According to r²SCAN, Pd8Ga2Al in Immm has a mean Bader charge (Pd) of -0.39 e, a mean Bader charge (Ga) of 0.67 e and a mean Bader charge (Al) of 1.83 e.

At the r²SCAN level, Ge7SiC4 in P3m1 shows a density of states within about 0.4 eV of the Fermi level of 0.155 states/eV per atom.

According to r²SCAN+U, BaCoPtO4 in P21/m has a density of 7.43 g/cm³ and an energy above competing phases of 66 meV/atom.

When Ba2LaRuO6 (P-1) is measured, the ordered moment is 1.96 μB (powder, for Ru, neutron diffraction). According to GGA-PBEsol, Ba2LaRuO6 in R-3, no. 148 has a largest spin moment on one atom of 1.498 μB.

According to HSE06, tetragonal CaInGaO$_4$ in P4$_1$22 has a calculated band gap of 3.70 eV.

According to HSE06, the (100) surface of RuWO5 in Pmma (3.8 Å film) (remark: doubtful: the k-mesh, or the interpolation on it, may be too coarse) has a work function of 4.80 eV.

According to r²SCAN, monoclinic TaV$_3$Ga$_2$ in C2/m has an absorption of a small sphere in water (400 to 700 nm) of 11 μm²/μm³ and an absorption of a small sphere in water (700 to 1350 nm) of 4.1 μm²/μm³.

According to r²SCAN, YPt$_3$ in contact with 3C-SiC(110) has an interface energy of 1.40 J/m².